For bromine (Br), the ionization potential is 11.81 eV.

Krypton (Kr)'s ionization potential is 14.00 eV.